formula  space group  case  method  volume [Å³ per atom]  experimental value
Ge2SbAsTe5  P3m1  -  DFT (LDA)  26.9  -
Ba3Al2O6  P-1  -  DFT-r2SCAN  18.0  -
AgBiC2O6  R-3  -  r2SCAN+rVV10  12.8  -
Mo3Nb2Hf3N8  Pm  ε_[100] = +1.5%, uniaxial  DFT-PBEsol  10.8  -
Cu3Cl4  P2_1/c  -  DFT-r2SCAN  21.4  -
AgMnCl3  P6322  -  r2SCAN+rVV10  22.6  -
MoNbKO6  P1  -  DFT-r2SCAN  13.7  -
Cm3NiPd2  Cmcm  -  DFT-r2SCAN  22.2  -
PtZnGe  Pnma  -  DFT-PBEsol  17.1  -
ordered Mg0.5Zn0.5O  P4/mmm  -  DFT-PBEsol  9.6  -
HgGe3Te4  Pm-3m  -  r2SCAN+rVV10  26.5  -
Mn4KAsSe3  Cmcm  -  r2SCAN+rVV10  23.5  -
PuB4  P4/mbm  -  DFT-PBE  10.1  volume 10.12 Å³/atom (diffraction)
Hf2CN  P4/nmm  m/n superlattice, m = 2, n = 2  PET-OMat-S (machine-learned potential)  12.1  -
orthorhombic PtSi  Pnma  -  DFT-r2SCAN  15.1  volume 14.95 Å³/atom (diffraction)
alpha-BeSO4  -  under biaxial strain of +2% in the (001) plane  DFT (LDA)  11.6  unstrained BeSO4 (I-4): volume 11.59 Å³/atom (diffraction)